{"compound": "Sb2Se3", "space_group": "P21/c", "system": "(010) surface, ending in Se over Se and 2 Sb, from the bulk band edges", "method": "r2SCAN+rVV10", "E_vac − E_VBM [eV]": 5.32, "expt.": "Sb2Se3 (orthorhombic, Pbnm setting, Pnma): surface ionisation energy 5.13 eV ((100) face, XPS valence band edge and secondary electron cut-off)"}
{"compound": "O4PTlZn", "space_group": "P21", "system": "(100) slab, Tl-terminated, with O beneath, from the bulk band edges", "method": "r2SCAN meta-GGA", "E_vac − E_VBM [eV]": 6.53}
{"compound": "SrTa4O11", "space_group": "P6322", "system": "(10-12) surface, ending in O over Ta2O, O and 5 O, from the bulk band edges", "method": "r2SCAN meta-GGA", "E_vac − E_VBM [eV]": 7.14}
{"compound": "CuAu-ordered AsGa2P", "system": "(100) slab, GaP-terminated, with GaAs beneath, from the bulk band edges", "method": "HSE06 hybrid DFT", "E_vac − E_VBM [eV]": 5.48}
{"compound": "Pd2Se3", "space_group": "Cmcm", "system": "sheet, 2 layers", "method": "HSE06+D3", "E_vac − E_VBM [eV]": 5.49}
{"compound": "CaIr2P2", "space_group": "P3221", "system": "(0001) slab, terminated by a half layer of CaIr, with P beneath, from the bulk band edges", "method": "HSE06 hybrid DFT", "E_vac − E_VBM [eV]": 4.60}
{"compound": "C6H16Ag2Cl4N2", "space_group": "P21/c", "system": "(100) slab, Ag-terminated, with Cl beneath, from the bulk band edges", "method": "r2SCAN+rVV10", "E_vac − E_VBM [eV]": 6.69}
{"compound": "AlIn2P3", "space_group": "Cmc21", "system": "(110) slab, 11.9 Å thick", "method": "DFT-LDA", "E_vac − E_VBM [eV]": 5.58}